[PET-OMat-S (machine-learned potential)] 9R-BaRuO3 [R-3m], -2.4% uniaxial strain along [11-20] (remark: without LO-TO splitting): highest phonon wavenumber at q = 0 (without LO–TO splitting) = 600 1/cm; vs expt.: unstrained BaRuO3 (9-layer polytype, R-3m): highest zone-centre phonon 625 cm⁻¹ (single crystal, 300 K, Raman scattering)